Computed values

[r²SCAN] Ca2InSbO6 (space group C2/m, monoclinic), (100) in-plane biaxial strain of -1.6%: lattice parameter a = 9.706 Å, lattice constant b = 5.558 Å, lattice parameter c = 5.532 Å, density = 5.523 g/cm^3, mean nearest-neighbour (NN) spacing = 2.047 Å, shortest O–X distance (X in the first shell) = 1.960 Å
[r2SCAN+rVV10 with HSE06 band edges] P21/c Ca3WO6(010) on F-43m SiGe(110): hole barrier from Ca3WO6 into SiGe = -4.16 eV, electron barrier from SiGe into Ca3WO6 = -0.55 eV
[r2SCAN+rVV10] C7H3NO6U (space group P21/c, monoclinic): ⟨q_Bader⟩(U) = 3.10 e, ⟨q_Bader⟩(C) = 0.66 e, ⟨q_Bader⟩(O) = -1.13 e, ⟨q_Bader⟩(N) = -1.32 e, ⟨q_Bader⟩(H) = 0.12 e
[r2SCAN+rVV10] Mo (110) (Im-3m)/Zn3P2 (100) (P42/nmc) stack, fit 2: shortest nearest-neighbor distance across the interface = 2.44 Å, interface dipole potential = -0.264 eV
[PBEsol] B19 TiAu martensite, (001) in-plane biaxial strain of +1.5%: Fermi-surface average of vF = 3.065 10⁵ m/s, spin polarization around the Fermi energy = 11.37 %, largest on-site spin moment = 0.485 μB, strain energy Es = 5.511 meV atom⁻¹, avg. in-plane stress (+ = tension) = 3.297 GPa [lab value: unstrained TiAu (orthorhombic Pmma): ordered moment = 0.15 μB (for Ti, neutron diffraction)]
[PET-OMAD-S (machine-learned potential)] NbAg4 (space group I4/m, tetragonal), -3% biaxial strain parallel to (001), zero out-of-plane strain: min. optical phonon freq. at Γ (imag. as negative) = 138.2 cm^-1
[r²SCAN] CaZr2TeO8 (space group Cmmm, orthorhombic): band gap pressure coefficient = 43.8 meV/GPa, computed volume deformation potential of the band gap aV = -7.89 eV, computed derivative of the smallest direct gap with respect to ln V = -7.07 eV, B = 180 GPa
[r²SCAN] SrSc4Si5O17 (space group P21/m, monoclinic): mean phonon frequency ⟨ω⟩ for Sr atoms = 123 cm^-1, mean phonon frequency ⟨ω⟩ for Sc atoms = 285 cm^-1, mean phonon frequency ⟨ω⟩ for Si atoms = 591 cm^-1, mean phonon frequency ⟨ω⟩ for O atoms = 499 cm^-1
[HSE06] BaCuSn3 (space group I4mm, tetragonal), (100) in-plane biaxial strain of +0.5%: min. optical phonon freq. at Γ (imag. as negative) = 64.55 cm^-1
[r²SCAN] Rb2LiAl3H12 (space group R-3m, rhombohedral): absolute value of the nuclear quadrupole coupling constant of lithium = 0.0082 MHz, highest nuclear quadrupole resonance frequency of lithium = 0.0041 MHz, zz component of the Al electric-field-gradient tensor in its principal axis system = -3.35 ×10²¹ V/m², quadrupole asymmetry parameter for aluminum = 0.23, absolute value of the nuclear quadrupole coupling constant of aluminum = 11.9 MHz, highest nuclear quadrupole resonance frequency of aluminum = 3.52 MHz
[r²SCAN] CsSr2TaO5 (space group Immm): me*[100] = 0.93 m_e, electron effective mass along the c axis = 1.6 m_e, me* along b = 3.5 m_e
[r2SCAN+rVV10] RbKSn2Sb2 (space group P3m1): nearest-neighbour bond length d(Sn–Sb) = 2.91 Å, nearest-neighbour bond length d(K–Sb) = 3.53 Å, nearest-neighbour bond length d(Rb–Sb) = 3.64 Å
[r²SCAN] TaGeSb (space group P4/nmm, tetragonal): Fermi-level DOS including spin-orbit effects = 0.27 per eV per atom
[r2SCAN+rVV10 with HSE06 band edges] Ca2ZnN2 (001) (I4/mmm)/ZnTe (110) (F-43m) stack: hole barrier from Ca2ZnN2 into ZnTe = 0.752 eV, electron barrier from ZnTe into Ca2ZnN2 = 0.317 eV
[r²SCAN] MgZr2As2 (space group P4/mbm, tetragonal): interband ε2 at 0.5 eV = 32, interband ε2 at 0.75 eV = 25, interband ε2 at 1 eV = 18, interband ε2 at 1.25 eV = 11, interband ε2 at 1.5 eV = 19, interband ε2 at 2 eV = 17
[r²SCAN] BaAg6F12 (space group R-3m, rhombohedral): magnetic moment per atom = 0.0 μ_B/atom
[r²SCAN] Ta6W5Ga (space group Immm, orthorhombic): stiffness matrix element C11 = 376 GPa, stiffness matrix element C12 = 183 GPa, stiffness matrix element C13 = 169 GPa, stiffness matrix element C22 = 372 GPa, stiffness matrix element C23 = 181 GPa, stiffness matrix element C33 = 369 GPa
[r2SCAN+rVV10] Na3La2CeTe6 (space group C2/m, monoclinic): magnetic moment per atom = 0.0 μ_B/atom
[r²SCAN] Ti3AuGa2 (space group P4/mmm, tetragonal): ΔEf = -0.5 eV atom⁻¹
[r²SCAN] Y2Ir2Sn (space group C2/c, monoclinic): ⟨q_Bader⟩(Y) = 1.71 e, ⟨q_Bader⟩(Ir) = -1.64 e, ⟨q_Bader⟩(Sn) = -0.14 e
[r²SCAN] ScPSe (space group P4/nmm, tetragonal): unscreened free-carrier plasma energy ħω_p = 4.44 eV, minimum unscreened plasma energy over polarizations = 1.11 eV, lowest plasmon energy ħω_pl = 1.36 eV, transparency window width above the plasmon energy = 0.00 eV, solar absorptivity of the opaque material = 48 %, daylight transmission at 10 nm thickness = 38 %
[r²SCAN] Ba4PdO6 (space group R-3c, rhombohedral): stiffness matrix element C11 = 133 GPa, stiffness matrix element C12 = 59.0 GPa, stiffness matrix element C13 = 51.9 GPa, stiffness matrix element C33 = 172 GPa, stiffness matrix element C44 = 36.1 GPa, stiffness matrix element C14 = 1.7 GPa
[r²SCAN] tantalum monophosphide (space group I41md, tetragonal), -0.8% strain applied along the [110] axis: computed band gap = 0.0 eV [lab value: unstrained TaP (I41md): band gap = 0 eV (metallic, no gap)]
[r2SCAN+U+rVV10] Rb2AgMnBr5 (space group Cmc21): TN = 5.3 K, mean-field critical temperature = 35 K, paramagnetic Curie temperature θp = -35 K, spin-wave bandwidth = 3.7 meV, maximum spin wave speed c_max = 2.4 km/s
[r2SCAN with HSE06 band edges] AgGaSiS4 (space group I-4), Sn on Ga's site: N_unpaired (q = +1) = 0.00, N_unpaired (q = 0) = 1, N_unpaired (q = -1) = 0.00
[r²SCAN] SrAuScS3 (space group P21/m, monoclinic): average Bader volume per Sr atom = 18.5 Å^3, average Bader volume per Au atom = 20.9 Å^3, average Bader volume per Sc atom = 10.2 Å^3, average Bader volume per S atom = 27.3 Å^3
[r2SCAN + SOC] TiGe2O6 (space group C2/c, monoclinic): valence-band spin splitting = 0.00 meV, valence-band spin-splitting coefficient α = 0.00 eV Å, spin splitting of the conduction band = 0.00 meV, conduction-band spin-splitting coefficient α = 0.00 eV Å
[r²SCAN] HfIn (space group P2/m, monoclinic): computed E_gap with SO coupling = 0.00 eV
[PBEsol] hafnium disilicide (0001) (space group P6222, hexagonal), slab thickness = 11.3 Å: work function = 3.6 eV [lab value: HfSi2 (Cmcm): work function = 4.51 eV (298 K)]
[r2SCAN+rVV10] Rb2SiBr6 (space group Fm-3m, cubic): energy above the convex hull = 26 meV atom⁻¹, cohesive energy = 3.06 eV atom⁻¹, density = 4.13 g/cm^3
[r2SCAN shifted to the HSE06 gap] NiAl2S4 (space group Imma, orthorhombic): long-wavelength refractive index = 2.59, optical dielectric constant = 6.70, n(589 nm) = 2.92, optical birefringence (λ → ∞) = 0.034, Δn(589 nm) = 0.140, direct optical absorption onset E_onset at 1 μm⁻¹ = 2.25 eV
[r2SCAN+U] Li4MnSnW2O12 (space group P1): conduction-band effective mass at 16° from [1−10] = 0.55 m_e, conduction-band effective mass at 20° from [110] = 0.71 m_e